Task: estimate the MACE-MPA-0 (machine-learned potential) result for a V_Cd× center in hcp Cd (36-atom cell, μi = μi(pure element)).
Answer: energy of formation 0.29 eV
Experiment gives Cd (hcp, P63/mmc) a vacancy formation energy of 0.42 eV (positron annihilation).

Q: What does PBEsol+D3+SOC give for tetragonal Ag2CuAsS4 (I-42m)?
A: The calculated lowest direct bandgap is 0.155 eV.

Task: estimate the r2SCAN result for cubic Rh2CuSb (Fm-3m).
Answer: net spin moment 0.05 μB per atom

Task: estimate the HSE06+SOC result for p-type carriers in beta-PbO.
Answer: (PF/τ)_max (300 K) 19 ×10¹⁰ W/(m K² s), (PF/τ)_max (600 K) 40 ×10¹⁰ W/(m K² s) and (PF/τ)_max (900 K) 55 ×10¹⁰ W/(m K² s)

Q: What does r2SCAN+rVV10 give for C20H36N6NiS2 (P-1)?
A: The density-of-states mass of conduction electrons is 18 m_e, the effective density of states for electrons at T = 300 K is 2e+21 cm^-3, the CB1–CB2 separation is 0.40 eV, the hole effective mass is 29 m_e, the hole density-of-states effective mass is 18 m_e and the NV (300 K) is 1.9e+21 cm^-3.

Task: estimate the r2SCAN result for tetragonal Tm5Ir4Ge10 (P4/mbm).
Answer: nearest-neighbour spacing d(Ge–Ge) 2.44 Å, Ir–Ge nearest-neighbor distance 2.44 Å and Tm–Ge nearest-neighbor distance 2.88 Å

Task: estimate the r2SCAN result for cubic Ba2HfSnO6 (Fm-3m).
Answer: conduction-band Fröhlich electron–phonon coupling constant 1.79, polaronic binding energy of a conduction electron 116 meV, electron polaron effective mass 0.53 m_e, valence-band Fröhlich constant 3.93, binding energy of the hole polaron 263 meV and h⁺ polaron eff. mass 5.1 m_e

Q: What does r2SCAN+rVV10 give for orthorhombic C14H10N6S4Zn (P21212)?
A: The convex hull distance ΔE_hull is 227 meV/atom, the crystal binding energy relative to isolated atoms is 4.96 eV/atom and the density ρ is 1.73 g/cm³.

Q: What does r2SCAN+rVV10 give for monoclinic La6Pt2AsSe3 (C2/m)?
A: The reflectivity for light of wavelength 450 nm is 26 %, the reflectivity for light of wavelength 550 nm is 23 %, the reflectivity for light of wavelength 633 nm is 19 % and the reflectivity for light of wavelength 650 nm is 18 %.

Task: estimate the r2SCAN result for rhombohedral Au3AsS3 (R3c).
Answer: elastic constant C11 49.0 GPa, elastic constant C12 26.5 GPa, elastic constant C13 29.7 GPa, elastic constant C33 44.1 GPa, elastic constant C44 14.0 GPa and elastic constant C14 2.1 GPa

Task: estimate the r2SCAN result for tetragonal CaMg4Pt2 (P42/mnm).
Answer: magnitude of e²qQ/h at the Mg site 8.68 MHz and Mg NQR frequency ν_NQR (highest line) 2.51 MHz

Task: estimate the LDA result for monoclinic Cu2HgGeSSe3 (Cm).
Answer: cell volume per atom 21.4 Å³ per atom

Q: What does r2SCAN+rVV10 give for tetragonal LaBiS (I4/mmm)?
A: The L* is 71, the CIELAB a* is -1, the colour coordinate b* is 12 and the chroma in the CIE L*a*b* colour space is 12.

Q: What does r2SCAN with HSE06 band edges give for a Cl_O center in cassiterite (SnO2) (remark: further charges may be stable)?
A: The charge-state transition level (+1/0) referenced to the VBM is 2.82 eV and the charge-state transition level (+1/0) under the CBM is 0.03 eV.
As measured, SnO2 (rutile, P42/mnm) has a defect level below the conduction band of 0.12 eV (for Cl, donor).

Task: estimate the r2SCAN result for monoclinic KBe4(BO3)3 (P2/c).
Answer: convex hull distance ΔE_hull 0.0 meV/atom, crystal binding energy relative to isolated atoms 6.32 eV/atom and density ρ 2.69 g/cm³

Q: What does r2SCAN give for rhombohedral AgCrS2 (R-3m)?
A: The mean atomic spin moment of chromium including its induced spin density is 3 μ_B.

Q: What does r2SCAN give for monoclinic Mn3In2Cl8 (C2/m)?
A: The bulk elastic modulus is 16 GPa.

Task: estimate the r2SCAN+rVV10 result for orthorhombic RbCuSe4 (P212121).
Answer: calculated band gap 1.20 eV

Q: What does r2SCAN+rVV10 with HSE06 band edges give for a V_O center in orthorhombic BiAuO3 (Pnma) (Wyckoff position 8d at (0.12, 0.55, 0.69)) (remark: further charges may be stable)?
A: The number of unpaired electrons in the +1 charge state is 1 and the number of unpaired electrons in the 0 charge state is 0.00.

Task: estimate the r2SCAN result for tetragonal In2Sn (I4/mmm).
Answer: shear modulus 4.7 GPa, Young's modulus 13.5 GPa, Poisson's ratio ν 0.45, density ρ 7.20 g/cm³, inverse volume compressibility 42.5 GPa and universal anisotropy index A^U 5.2

Q: What does r2SCAN give for orthorhombic Zn(OH)2 (P212121)?
A: The convex hull distance ΔE_hull is 0.0 meV/atom, the crystal binding energy relative to isolated atoms is 3.65 eV/atom and the density ρ is 3.15 g/cm³.
Measurements on it find a density of 3.082 g/cm³.

Task: estimate the r2SCAN result for an excess electron self-trapped as a small polaron in orthorhombic K2CdO2 (Pbcn) (remark: no self-trapped carrier was found).
Answer: polaron binding energy 0.00 eV

Q: What does HSE06 give for NaLi2In3Rh4F24 (R-3)?
A: The calculated band gap is 3.51 eV.

Q: What does r2SCAN+rVV10 give for tetragonal HfRu2P2 (I4/mmm)?
A: The average DOS within approximately ±0.2 eV of the Fermi level is 0.324 states/eV per atom.

Task: estimate the r2SCAN+U result for tetragonal CsMnF4 (P4/n).
Answer: linear pressure coefficient of Eg -89.0 meV/GPa, calculated V(dE_g/dV) 3.67 eV, calculated direct-gap volume deformation potential aV 3.55 eV, fractional change in magnetic moment per fractional change in volume 0.04 and inverse volume compressibility 41.2 GPa
Measurements on it find a bulk modulus of 25 GPa (powder, 295 K, energy-dispersive X-ray diffraction under pressure).

Q: What does HSE06 give for tetragonal Cd5OTe4 (I-4m2) (under uniaxial strain of -3.6% in the [001] direction, other dimensions fixed)?
A: The calculated band gap is 1.39 eV.

Q: What does r2SCAN give for hexagonal ScCo3Ga2 (P6/mmm)?
A: The nearest-neighbour spacing d(Co–Co) is 2.36 Å, the Co–Ga nearest-neighbor distance is 2.43 Å, the Sc–Co nearest-neighbor distance is 2.72 Å and the Sc–Ga nearest-neighbor distance is 2.95 Å.

Q: What does r2SCAN+SOC give for monoclinic Ag2Al2Te3S (C2)?
A: The intrinsic thermopower at 900 K with a scattering rate proportional to the density of states is -912 uV/K.

Task: estimate the vdW-DF3-opt2 result for monoclinic KOH (P21/c).
Answer: formation energy per atom -1.45 eV/atom
When KOH (P21/m) is measured, the formation enthalpy is -425.85 kJ/mol (298 K).

Task: estimate the r2SCAN+rVV10 result for PtAu3 (Pmm2).
Answer: average DOS within approximately ±0.4 eV of the Fermi level 0.404 states/eV per atom

Task: estimate the SevenNet-l3i5 (machine-learned potential) result for cubic K2HfTaO6 (Fm-3m).
Answer: bulk elastic modulus 164 GPa

Task: estimate the r2SCAN result for tetragonal Zr5Zn4Si4 (I4/m).
Answer: ε1 at 633 nm 5.9 and imaginary part of the dielectric function at 633 nm 20